DFT results

## TiCo4Pt (F-43m)
EAM (force field) results
volume per atom: 13 A^3/atom

## SrGe2Br6 (C2/m)
r2SCAN+rVV10 results
volume per atom: 32 A^3/atom

## CoRu2Al3 (P4/mmm, no. 123)
DFT (r2SCAN) results
volume per atom: 13 A^3/atom

## ReP2O7 (P-1, no. 2)
DFT (r2SCAN) results
volume per atom: 13 A^3/atom

## SrCd6ZnAg3 (Amm2, no. 38), under 2 GPa pressure
r2SCAN+D3(BJ)-ATM results
volume per atom: 21 A^3/atom

## LuSF (P4/nmm)
SevenNet-0+D3(BJ) (machine-learned potential) results
volume per atom: 15 A^3/atom
lab value: LuSF (R-3m): volume = 18.72 Å³/atom (diffraction)

## β-Sn (I41/amd)
DFT (r2SCAN) results
volume per atom: 28 A^3/atom
lab value: volume = 27.05 Å³/atom (diffraction)

## Ba3Pt2Ag3 (Cmcm, no. 63)
DFT (r2SCAN) results
volume per atom: 30 A^3/atom